C$_{24}$H$_{16}$Cu$_2$FeI$_4$N$_8$ (No. 2); r²SCAN+rVV10; elastic constant (C45): -0.3 GPa; elastic constant (C46): -3.1 GPa; elastic constant (C56): 0.0 GPa
Zr3Pd2PtAl3 (P-62m); r2SCAN; mean Bader basin volume (Zr): 14.4 Å³; mean Bader basin volume (Pd): 26.9 Å³; mean Bader basin volume (Pt): 32.1 Å³; mean Bader basin volume (Al): 10.2 Å³
Zr2TiSe6 (C2/m), holes; HSE06 with spin–orbit coupling; highest power factor over relaxation time (with a coefficient of at least 100 microvolt per K, 300 K): 6.5 ×10¹⁰ W/(m K² s)
Al0.125In0.875P/Ga0.5625In0.4375As interface, strained to Al0.125In0.875P (110); HSE06 with spin–orbit coupling; electron barrier from the first layer into the second: -0.431 eV; hole barrier from the first layer into the second: -0.519 eV; calculated first layer's gap: 1.66 eV; calculated second layer's gap: 0.716 eV
Si$_{0.61}$Ca$_{0.39}$O$_{1.61}$ glass; r²SCAN+rVV10 (remark: a learned potential made the glass); electronic dielectric constant: 2.58; static dielectric constant: 7.99
CoNi5 (P-62m); r2SCAN; largest atomic moment: 2.09 μB; magnetisation: 1.02 T; size of the spin polarisation at Fermi level: 77 %; lead of parallel spins over the best other order: 65 meV per magnetic atom
Sr3PtGa10O20 (C2/m); r2SCAN; electron Frohlich coupling: 2.40; electron polaron binding: 107 meV; electron polaron mass: 0.58 m_e; hole Frohlich coupling: 9.93; mean longitudinal polar phonon: 43 meV
C$_5$H$_8$N$_4$O$_6$ (No. 2); r²SCAN+rVV10; energy above hull: 311 meV/atom; cohesive energy: 4.54 eV/atom; density: 1.78 g/cm³
Be$_{15}$Cu$_8$Ta$_6$ (No. 225); r2SCAN; absorption of a small sphere in water (400 to 700 nm): 14 μm²/μm³; absorption of a small sphere in water (700 to 1350 nm): 3.6 μm²/μm³
V$_2$PuHgO$_8$ (No. 12); r²SCAN+U; energy above hull: 28 meV/atom; density: 5.51 g/cm³
PtRuSc$_2$ (No. 123); r2SCAN; width of hyperbolic range: 0.00 eV; mean interband ε2 from 800 to 2500 nm: 41
BiTlPo$_2$ (No. 166), 300 K; r²SCAN+rVV10; lattice thermal conductivity (a): 1.2 W/(m K); lattice thermal conductivity (b): 1.2 W/(m K); lattice thermal conductivity (c): 1.1 W/(m K)
ZnAu$_2$(CN)$_8$·8H$_2$O (No. 2); r²SCAN with spin–orbit coupling; valence spin splitting: 0.00 meV; valence spin splitting coefficient α: 0.00 eV Å; conduction spin splitting: 0.00 meV; conduction spin splitting coefficient α: 0.00 eV Å
LaNiO$_4$ (No. 2); GW (G0W0 from r²SCAN); calculated band gap: 1.86 eV
BiCu$_2$BaSb (No. 129); r²SCAN+rVV10; elastic constant (C11): 91.7 GPa; elastic constant (C12): 51.5 GPa; elastic constant (C13): 46.5 GPa; elastic constant (C33): 93.8 GPa; elastic constant (C44): 33.1 GPa; elastic constant (C66): 36.0 GPa
NiTa$_3$W$_2$ (No. 8), using the W$_2$Mo$_3$Ni cell parameters; PBEsol; density of states within about 0.2 eV of the Fermi level: 0.830 states/eV per atom
Ta$_2$Cu$_3$K$_3$S$_8$ (No. 15); r²SCAN+rVV10; band centre from the valence band top (filled shells, S 3p): -2.84 eV
Ru$_2$NiSr$_6$O$_{12}$ (No. 12); r²SCAN+U; rms displacement along one axis at 298 K (Sr): 0.081 Å; rms displacement along one axis at 298 K (Ni): 0.063 Å; rms displacement along one axis at 298 K (Ru): 0.055 Å; rms displacement along one axis at 298 K (O): 0.091 Å
AgBi2PdO6 (R3); r2SCAN; site moments (Ag): 0.09 μB; site moments (Pd): 0.07 μB
calcium metatantalate (CaTa$_2$O$_6$) (No. 162); HSE06; calculated least direct gap: 5.87 eV; calculated band gap with spin-orbit coupling: 5.84 eV; calculated least direct gap with spin-orbit coupling: 5.86 eV; vs experiment: CaTa2O6 (phase not stated): band gap = 4.0 eV
orthorhombic germanium disulfide, aluminum incorporated on the germanium sublattice, at (0, 0, 0) on Wyckoff site 8a, growth optimized to form this defect; r²SCAN+rVV10 with HSE06 band edges; formation energy with Fermi level in mid gap: 0.39 eV
Bi$_3$RhTe (No. 11); r²SCAN+rVV10; elastic constant (C11): 60.0 GPa; elastic constant (C12): 27.6 GPa; elastic constant (C13): 30.0 GPa; elastic constant (C22): 72.2 GPa; elastic constant (C23): 26.0 GPa; elastic constant (C33): 54.1 GPa
wurtz-stannite CdAg$_2$SiS$_4$; PET-OMAD-S+D3(BJ) (machine-learned potential) (remark: without LO-TO splitting); highest zone-center phonon frequency: 530 cm-1
AlIn$_3$P$_4$ (No. 215); r2SCAN; calculated least direct gap: 1.69 eV; vs experiment: AlIn3P4 (alloy, P63mc): band gap = 2.05 eV (nanostructure, 300 K, cathodoluminescence)
Ba3NF3 (P21/m), self-trapped electron; r2SCAN (remark: no self-trapped carrier was found); trapping energy: 0.00 eV
BiYTe$_3$ (No. 11), 300 K; r²SCAN+rVV10; frequency below which heat is carried (50%): 20 cm-1; frequency below which heat is carried (90%): 70 cm-1
CrNdS$_3$ (No. 62); HSE06 (remark: 4f levels left out); calculated band gap: 1.01 eV
In$_2$CuAsTe$_2$ (No. 119); r²SCAN with spin–orbit coupling (remark: The undoped crystal's own electrons and holes change the coefficient by 10 μV/K or more up to 10¹⁹ per cm³ at 300 K, up to 10¹⁹ at 600 K and up to 10²⁰ at 900 K, and the second set's often at heavier doping and lower temperature too. Those values, of which some even have their sign reversed, hang on the gap, and on giving electrons and holes the same relaxation time. r2SCAN usually makes a gap too narrow. HSE06 gives these bands a gap of 0.44 eV); undoped Seebeck coefficient (a, 600 K): -71 μV/K; undoped Seebeck coefficient (a, 900 K): -82 μV/K; undoped Seebeck coefficient (c, 900 K): -100 μV/K
TaRb$_2$Br$_4$F$_2$ (No. 12); r²SCAN+rVV10; calculated least direct gap: 1.54 eV; calculated band gap with spin-orbit coupling: 1.45 eV
CrGeS3 (P21/m), at 300 K; r²SCAN+rVV10; lattice thermal conductivity (a): 9.6 W/(m K); lattice thermal conductivity (b): 14 W/(m K); lattice thermal conductivity (c): 1.4 W/(m K)
Ga$_3$PtMg$_3$Ge$_2$ (No. 189); LDA; calculated band gap: 0.00 eV
Al$_6$Zn$_5$Ag (No. 65); r2SCAN; reflectance (450 nm): 83 %; reflectance (550 nm): 75 %; reflectance (633 nm): 78 %; reflectance (650 nm): 80 %